Computed values

B2AsSb (space group P-4m2), at 4 GPa; PBEsol+D3(BJ); V/N 14.8 Å3/atom
trigonal Sn2SrSb2 (space group P-3m1); PET-MAD-S 1.6 (machine-learned potential); V/N 33.7 Å3/atom
hexagonal Al3Cu2Ca (space group P6/mmm); r2SCAN meta-GGA; V/N 16.9 Å3/atom
LiMn2CuP2 (space group P-4m2); r2SCAN meta-GGA; V/N 15.1 Å3/atom
tetragonal Zr2Si (space group I4/mcm); DFT-LDA; V/N 18.4 Å3/atom [expt.: volume 19.29 Å³/atom (diffraction)]
orthorhombic BeB4 (space group Pnnm), spin polarisation off; GGA-PBE; V/N 6.9 Å3/atom
orthorhombic MnNiSe2 (space group Pmc2_1); r2SCAN+rVV10; V/N 21.9 Å3/atom
rhombohedral B6P (space group R-3m), (0001) biaxial strain, ε = +1.2%; GGA-PBEsol; V/N 8.8 Å3/atom
tetragonal Tl7Se (space group P4/mmm); r2SCAN meta-GGA; V/N 29.7 Å3/atom
SnP2S6 (space group C2); r2SCAN+rVV10; V/N 22.8 Å3/atom
orthorhombic Cu2Ag3F7 (space group Cmmm); r2SCAN meta-GGA; V/N 12.7 Å3/atom
tetragonal Ti2CN (space group P4/mmm); GGA-PBEsol; V/N 9.6 Å3/atom
rhombohedral In3TlCl4 (space group R3); r2SCAN+rVV10; V/N 28.6 Å3/atom
B2 CuPd; r2SCAN meta-GGA; V/N 13.2 Å3/atom [expt.: volume 13.34 Å³/atom (diffraction)]
wurtzite AlN (space group P6_3mc), (0001) biaxial strain, ε = -1%; GGA-PBEsol; V/N 10.3 Å3/atom [expt.: unstrained AlN (P63mc): volume 10.43 Å³/atom (diffraction)]
CsCl-type AgSc; DFT-LDA; V/N 18.6 Å3/atom [expt.: volume 19.86 Å³/atom (diffraction)]
monoclinic Sr2(C2HO4)2(C2O4)·2H2O (space group P2_1/c); r2SCAN meta-GGA; V/N 10.9 Å3/atom [expt.: volume 10.95 Å³/atom (diffraction)]
Ti3H4Se8 (space group P-1); r2SCAN+D4; V/N 22.0 Å3/atom
trigonal Sc2C (space group P-3m1); r2SCAN meta-GGA; V/N 18.0 Å3/atom
Mg2Al2Se5 (space group P-3m1); HSE06 hybrid DFT; V/N 24.4 Å3/atom
hexagonal SiSn (space group P-6m2), (0001) biaxial strain, ε = +2.25%; GGA-PBE; V/N 28.9 Å3/atom
cubic GaIrTaLi (space group F-43m); r2SCAN meta-GGA; V/N 14.3 Å3/atom
rhombohedral Be3Pt2Mg3 (space group R-3m); r2SCAN meta-GGA; V/N 14.4 Å3/atom
tetragonal InAu2Gd2 (space group P4/mbm); r2SCAN meta-GGA; V/N 24.0 Å3/atom